r2SCAN+rVV10 gives full-Heusler HfNi2Sn (Fm-3m) a D(E) averaged from about 0.2 eV below to about 0.2 eV above EF of 0.486 states/eV per atom and a Fermi-surface average of vF of 4.217 10⁵ m/s.

DFT (r2SCAN) predicts that ScMnSi (P-62m) has a K0 of 97 GPa.

DFT (r2SCAN) predicts that PbBeF4 (I41/a) has an average volume per atom of 12.8 Å^3/atom. In experiments on PbBeF4 (Pnma), the volume is 12.91 Å³/atom (diffraction).

DFT (r2SCAN) gives gamma-titanium aluminide (P4/mmm) (2 GPa) a D(E) averaged from about 0.2 eV below to about 0.2 eV above EF of 0.784 states/eV per atom and a Fermi-surface average of vF of 4.169 10⁵ m/s.

hybrid DFT (HSE06) gives SD-Li2PO2N a calculated energy band gap of 7.57 eV.

DFT (r2SCAN) predicts that Zn2PtO4 (Imma) has a calculated smallest direct gap of 1.42 eV.

hybrid DFT (HSE06) gives tetragonal lead titanate (P4mm) a heat of formation of -2.38 eV/atom. Measurements on it find a formation enthalpy of -1198.7 kJ/mol (macedonite, 298.15 K).

r2SCAN+D3(BJ) gives B2NP (Cm) (uniaxially strained by +1.5% along [010]) a longest N bond length in the first coordination shell of 1.548 angstrom and a mean transverse normal strain of -0.203 %.